{"compound": "Ir3Si2Zr", "space_group": "C2/m", "method": "r2SCAN", "E_above_hull [meV/atom]": 70, "E_coh [eV/atom]": 6.98, "DOS at EF [per eV per atom]": 0.45, "Sommerfeld parameter γ from the bare DOS at EF [mJ/(mol K²)]": 6.42, "density [g/cm3]": 13.01, "formation energy with SOC [eV/atom]": -0.894}
{"compound": "B4IrY", "space_group": "I4/mmm", "method": "r2SCAN", "E_above_hull [meV/atom]": 0.0, "E_coh [eV/atom]": 6.71, "DOS at EF [per eV per atom]": 0.14, "Sommerfeld parameter γ from the bare DOS at EF [mJ/(mol K²)]": 1.98, "density [g/cm3]": 8.17, "formation energy with SOC [eV/atom]": -0.702}
{"compound": "B2LaRh3", "space_group": "P6/mmm", "method": "PBEsol with the coupling to phonons", "Sommerfeld coefficient [mJ/(mol K²)]": 12.26, "expt.": "Sommerfeld coefficient = 11.82 mJ/(mol K²) (from the heat capacity, on a polycrystal)"}
{"compound": "GeRh2Zn", "space_group": "P4/mmm", "method": "PBEsol+DMFT", "Sommerfeld coefficient γ [mJ/(mol K²)]": 3.816}
{"compound": "MgCoF4", "space_group": "I41md", "method": "r²SCAN+U", "S_vib(50 K) [J/(mol K)]": 5.4, "S_vib(100 K) [J/(mol K)]": 27.6, "S_vib(200 K) [J/(mol K)]": 81.0, "S_vib(298 K) [J/(mol K)]": 126.6, "S_vib(600 K) [J/(mol K)]": 221.4, "S_vib(1000 K) [J/(mol K)]": 295.2}
{"compound": "PbO", "space_group": "Pmn21", "method": "r²SCAN+rVV10", "heat capacity at 50 K and constant volume [J/(mol K)]": 17.4, "heat capacity at 100 K and constant volume [J/(mol K)]": 28.2, "heat capacity at 200 K and constant volume [J/(mol K)]": 40.0, "heat capacity at 298 K and constant volume [J/(mol K)]": 44.6, "heat capacity at 600 K and constant volume [J/(mol K)]": 48.4, "heat capacity at 1000 K and constant volume [J/(mol K)]": 49.4, "expt.": "PbO (phase not stated): heat capacity = 11.3 cal/(mol K) (300 K)"}
{"compound": "HfTiOS", "space_group": "P-3m1", "method": "PBEsol+DMFT", "Sommerfeld coefficient γ [mJ/(mol K²)]": 10.244}
{"compound": "BiPt2Te3", "space_group": "P-3m1", "method": "r²SCAN+rVV10", "E_above_hull [meV/atom]": 4, "E_coh [eV/atom]": 4.11, "DOS at EF [per eV per atom]": 0.40, "Sommerfeld parameter γ from the bare DOS at EF [mJ/(mol K²)]": 5.70, "density [g/cm3]": 10.71, "formation energy with SOC [eV/atom]": -0.371}
{"compound": "Co2In3Sc3", "space_group": "P-62m", "method": "r2SCAN", "E_above_hull [meV/atom]": 58, "E_coh [eV/atom]": 3.96, "DOS at EF [per eV per atom]": 0.56, "Sommerfeld parameter γ from the bare DOS at EF [mJ/(mol K²)]": 10.64, "density [g/cm3]": 6.45}
{"compound": "SeY3", "space_group": "P-6m2", "method": "r²SCAN+rVV10", "E_above_hull [meV/atom]": 88, "E_coh [eV/atom]": 4.87, "DOS at EF [per eV per atom]": 0.64, "Sommerfeld parameter γ from the bare DOS at EF [mJ/(mol K²)]": 6.08, "density [g/cm3]": 4.91}
{"compound": "AlS3Si", "space_group": "P-31m", "method": "r²SCAN+rVV10", "heat capacity at 50 K and constant volume [J/(mol K)]": 13.0, "heat capacity at 100 K and constant volume [J/(mol K)]": 45.5, "heat capacity at 200 K and constant volume [J/(mol K)]": 87.0, "heat capacity at 298 K and constant volume [J/(mol K)]": 104.0, "heat capacity at 600 K and constant volume [J/(mol K)]": 118.5, "heat capacity at 1000 K and constant volume [J/(mol K)]": 122.5}
{"compound": "NiPdSe4V", "space_group": "Imma", "method": "r2SCAN", "E_above_hull [meV/atom]": 80, "E_coh [eV/atom]": 3.88, "DOS at EF [per eV per atom]": 0.42, "Sommerfeld parameter γ from the bare DOS at EF [mJ/(mol K²)]": 6.86, "density [g/cm3]": 6.38}
{"compound": "Al4Co3Cu", "space_group": "P3m1", "method": "PBEsol+DMFT", "Sommerfeld coefficient γ [mJ/(mol K²)]": 46.752}
{"compound": "half-Heusler HoNiSb", "method": "r2SCAN", "S_vib(50 K) [J/(mol K)]": 10.8, "S_vib(100 K) [J/(mol K)]": 38.4, "S_vib(200 K) [J/(mol K)]": 81.3, "S_vib(298 K) [J/(mol K)]": 109.5, "S_vib(600 K) [J/(mol K)]": 160.8, "S_vib(1000 K) [J/(mol K)]": 198.6}
{"compound": "MoNb2Ti", "space_group": "F-43m", "method": "PBEsol", "direction-averaged CLTE at 300 K [×10⁻⁶ K⁻¹]": 7.676, "Grüneisen parameter at 300 K": 1.718, "molar heat capacity at constant pressure and 300 K [J/(mol K)]": 99.56, "entropy at 298.15 K [J/(mol K)]": 136.28}
{"compound": "Ni3Ir2Ga3", "space_group": "Cmmm", "method": "r2SCAN", "E_above_hull [meV/atom]": 0.0, "E_coh [eV/atom]": 4.95, "DOS at EF [per eV per atom]": 0.49, "Sommerfeld parameter γ from the bare DOS at EF [mJ/(mol K²)]": 9.20, "density [g/cm3]": 12.61, "formation energy with SOC [eV/atom]": -0.352}
{"compound": "Au2Mg3Zn4", "space_group": "C2/m", "method": "r2SCAN", "E_above_hull [meV/atom]": 67, "E_coh [eV/atom]": 2.26, "DOS at EF [per eV per atom]": 0.32, "Sommerfeld parameter γ from the bare DOS at EF [mJ/(mol K²)]": 6.75, "density [g/cm3]": 7.62, "formation energy with SOC [eV/atom]": -0.285}
{"compound": "Cu2PtNi", "space_group": "Pmmm", "method": "PBEsol", "min. optical phonon freq. at Γ (imag. as negative) [1/cm]": 103.5, "direction-averaged CLTE at 300 K [×10⁻⁶ K⁻¹]": 11.22, "Grüneisen parameter at 300 K": 2.097, "molar heat capacity at constant pressure and 300 K [J/(mol K)]": 99.00, "entropy at 298.15 K [J/(mol K)]": 134.24}
{"compound": "RhIrPt", "space_group": "I4mm", "method": "r2SCAN", "E_above_hull [meV/atom]": 43, "E_coh [eV/atom]": 6.07, "DOS at EF [per eV per atom]": 1.33, "Sommerfeld parameter γ from the bare DOS at EF [mJ/(mol K²)]": 9.42, "density [g/cm3]": 18.82, "formation energy with SOC [eV/atom]": 0.003}
{"compound": "Al3NiZr", "space_group": "Pnma", "method": "r2SCAN", "E_above_hull [meV/atom]": 44, "E_coh [eV/atom]": 4.83, "DOS at EF [per eV per atom]": 0.41, "Sommerfeld parameter γ from the bare DOS at EF [mJ/(mol K²)]": 4.85, "density [g/cm3]": 4.84}
{"compound": "YNiGaAl3", "space_group": "Cmcm", "method": "r2SCAN", "E_above_hull [meV/atom]": 42, "E_coh [eV/atom]": 4.32, "DOS at EF [per eV per atom]": 0.32, "Sommerfeld parameter γ from the bare DOS at EF [mJ/(mol K²)]": 4.50, "density [g/cm3]": 4.86}
{"compound": "39.7Ta2O5–29BaO–13La2O3–18.3GeO2 glass (mol%)", "method": "r²SCAN+rVV10", "remark": "a learned potential made the glass", "S_vib(300 K) [k_B per atom]": 2.73, "vibrational zero-point energy [meV/atom]": 65.7}
{"compound": "ZrNiPt7", "space_group": "Fmm2", "method": "PBEsol+DMFT", "Sommerfeld coefficient γ [mJ/(mol K²)]": 30.915}
{"compound": "dicobalt nitride (Co2N)", "space_group": "Cmmm", "method": "r2SCAN", "E_above_hull [meV/atom]": 204, "E_coh [eV/atom]": 4.55, "DOS at EF [per eV per atom]": 0.28, "Sommerfeld parameter γ from the bare DOS at EF [mJ/(mol K²)]": 2.01, "density [g/cm3]": 7.81, "expt.": "Co2N (Pnnm): density = 7.66 g/cm³ (X-ray density)"}